First-principles data

At the r²SCAN level, YC$_2$ on β-Ga$_2$O$_3$($\bar{2}$01) shows an interface energy of -1.78 J/m2. At the PET-MAD-S 1.6+D3(BJ) (machine-learned potential) level, Te$_4$Sb$_3$AsI$_4$ (space group Cm, no. 8) shows a frequency of the lowest Γ-point optical mode (negative values denote imaginary frequencies) of 38.35 cm^-1. According to r²SCAN, MgZn$_3$F$_8$ (magnesium zinc fluoride) (space group Cm, no. 8) has a zinc 3d occupation number per atom of 10, a Zn 3d-band center vs. VBM (occupied states) of -2.97 eV, a fluorine 2p occupation number per atom of 5.8 and a F 2p-band center vs. VBM (occupied states) of -2.69 eV. At the rev-vdW-DF2 level, a Sb substitutional on Ta (SbTa) (site 2 of 2) in Ta$_2$W$_3$S$_8$Se$_2$ (space group P1, no. 1) (1 in every 4 substituted) (remark: doubtful: it includes the strain energy of another functional's geometry) shows an energy of substitution of 4.8 eV. According to HSE06, AgPO$_3$ (space group P2$_1$/c, no. 14) has a computed band-gap energy of 3.8 eV. At the HSE06 level, Ga$_3$BN$_3$As (space group P3m1, no. 156) shows a v$_t$ (polycrystal) of 4.481 km s⁻¹ and a Debye characteristic temperature from elastic data of 645.1 K. According to r²SCAN, PrCoGe$_2$ (praseodymium cobalt germanide) (space group Cmcm, no. 63) has a total magnetic moment μ$_{tot}$ excluding 4f electrons of 0.00 μB per formula unit. According to PET-MAD-S 1.6+D3(BJ) (machine-learned potential), Zr$_4$N$_4$AtI$_3$ (space group Pmm2, no. 25) has a relative energy vs. Fmm2 ordering of -0.206 meV/atom. At the r²SCAN level, the Ba-Co-Ga compound Ba$_3$Co$_4$Ga$_4$ (space group I$\bar{4}$2m, no. 121) shows a gallium 4p occupation number per atom of 2.7 and an E$_F$-referenced center of mass of the occupied Ga 4p partial DOS of -1.88 eV. According to HSE06+SOC, mobile holes (h⁺) in MgZnSi$_2$P$_4$ (space group I$\bar{4}$, no. 82) has a Seebeck coefficient α for a doping density of 1e+18/cm³ at 300 K of 468 μV K⁻¹, a Seebeck coefficient α for a doping density of 1e+19/cm³ at 300 K of 289 μV K⁻¹, a Seebeck coefficient α for a doping density of 1e+20/cm³ at 300 K of 162 μV K⁻¹ and a Seebeck coefficient α for a doping density of 1e+21/cm³ at 300 K of 70 μV K⁻¹. According to r²SCAN, SrAlInSnO$_6$ (space group R3, no. 146) (ε$_{biax}$ = -2% in the (11$\bar{2}$0) plane) has an average volume per atom of 14 Å3/atom. According to r²SCAN, HfNi3 (space group P63/mmc) has an ε$_2$ at 3 eV excluding the intraband (Drude) term of 18 and an ε$_2$ at 5 eV excluding the intraband (Drude) term of 10. According to r²SCAN, Zr$_{20}$Cd$_7$Ga$_5$N$_{12}$ (zirconium cadmium gallium nitride) (space group P3m1, no. 156) has a bulk modulus B of 138 GPa. At the HSE06 level, a Co substitutional on Zn (Co$_{\mathrm{Zn}}$) in AgZnVO$_4$ (silver zinc vanadium oxide) (space group I$\bar{4}$, no. 82) shows a transition level ε(+1/0) measured from the VBM of 0.74 eV, a donor ionization energy (+1/0) of 3.03 eV, an acceptor ionization energy (0/-1) of 3.74 eV and a transition level ε(0/-1) measured down from the CBM of 0.03 eV. According to r²SCAN, YbPo (space group Fm$\bar{3}$m, no. 225) has a phonon MFP at 50% of cumulative κ$_L$ at 300 K from the Boltzmann transport equation with r2SCAN of 30.1 nm, a four-phonon scattering rate of heat-carrying phonons normalized to their total rate at 300 K (Boltzmann equation, r2SCAN functional) of 22.5 % and a r2SCAN isotope effect P = (κ$_{pure}$ − κ$_{nat}$)/κ$_{nat}$ on the lattice thermal conductivity at 300 K of 0.48 %. At the r²SCAN level, LuMoO$_4$Cl (space group P$\bar{1}$, no. 2) shows a 1D u$_{rms}$(Lu) at 298 K of 0.083 Å, a 1D u$_{rms}$(Mo) at 298 K of 0.081 Å, a 1D u$_{rms}$(O) at 298 K of 0.116 Å and a 1D u$_{rms}$(Cl) at 298 K of 0.123 Å. At the r²SCAN level, Ti$_2$FeNiIr$_2$Al$_2$ (space group P$\bar{4}$m2, no. 115) shows a D(E$_F$) of 0.41 per eV per atom. According to PBEsol, the Ta-Nb-W compound TaNbW$_2$ (space group Imm2, no. 44) has a computed band-gap energy of 0.0 eV. At the HSE06 level, Cu$_2$GeSSe$_2$ (space group Cmc2$_1$, no. 36) shows a computed band-gap energy of 1.2 eV. At the r2SCAN+rVV10 level, Rb2YbMgAs2 (space group P-4m2) shows a main component V$_{zz}$ of the EFG tensor at Rb of 0.76 ×10²¹ V/m², an asymmetry parameter of the electric field gradient at Rb of 0.24, an unsigned quadrupole coupling constant (QCC) of Rb of 2.46 MHz, a Rb NQR frequency ν$_{NQR}$ (highest line) of 1.24 MHz, a main component V$_{zz}$ of the EFG tensor at Mg of 1.02 ×10²¹ V/m² and an asymmetry parameter of the electric field gradient at Mg of 0.00. According to HSE06, the Ag-Pd-Cd compound AgPd$_5$Cd$_2$ (space group I4/mmm, no. 139) has a computed band-gap energy of 0.0 eV. According to r2SCAN+rVV10, C$_2$H$_4$N$_8$O$_6$ (space group P$\bar{1}$, no. 2) has a 45 component of the elastic stiffness tensor in Voigt notation of 3.0 GPa, a 46 component of the elastic stiffness tensor in Voigt notation of 1.8 GPa and a 56 component of the elastic stiffness tensor in Voigt notation of 3.2 GPa. At the r²SCAN level, SmCo4B4 (space group P42/n) shows a Bader partial charge averaged over Sm sites of 1.66 e, a Bader partial charge averaged over Co sites of -0.02 e and a Bader partial charge averaged over B sites of -0.40 e. At the r²SCAN level, the Ba-Ca-Zn compound Ba$_4$CaZn$_5$ (space group P4/mmm, no. 123) shows a D(E$_F$) of 0.73 per eV per atom. At the r²SCAN level, Y2IrB6 (space group Pbam) shows a shortest B–B distance of 1.74 Å, a minimum Ir–B interatomic distance of 2.35 Å and a minimum Y–B interatomic distance of 2.62 Å. According to HSE06, the O 1s photoelectron line of Sr$_3$Ga$_4$O$_9$ (strontium gallium oxide) (space group P$\bar{1}$, no. 2) has a BE relative to the VBM of 526.70 eV. According to r2SCAN+rVV10, C$_{10}$H$_{10}$Br$_4$MnN$_2$ (space group C2/c, no. 15) has a computed direct gap E$_g$^dir of 0.79 eV. According to r²SCAN, Pb2ScUS6 (space group P21/c) has an electron effective mass along c of 1.5 m₀, a conduction-band effective mass along b of 1.7 m₀ and an effective mass of electrons normal to the (100) plane of 4.4 m₀. According to r2SCAN+rVV10, CsPSeS$_2$ (space group Immm, no. 71) has a 1D u$_{rms}$(Cs) at 298 K of 0.171 Å, a 1D u$_{rms}$(P) at 298 K of 0.151 Å, a 1D u$_{rms}$(Se) at 298 K of 0.161 Å and a 1D u$_{rms}$(S) at 298 K of 0.172 Å. According to PET-MAD-S 1.6+D3(BJ) (machine-learned potential), 36H-SiC has an average volume per atom of 10 Å3/atom. In experiments on it, the volume is 10.33 Å³/atom (diffraction). At the optB86b-vdW level, K$_2$ScSbTe$_4$ (space group P2/m, no. 10) shows an electron effective mass of 0.21 m₀. According to r²SCAN, InGa2N3 (space group Cc) has an average on-site IFC (In) of 262 N/m, an average on-site IFC (Ga) of 280 N/m and an average on-site IFC (N) of 276 N/m.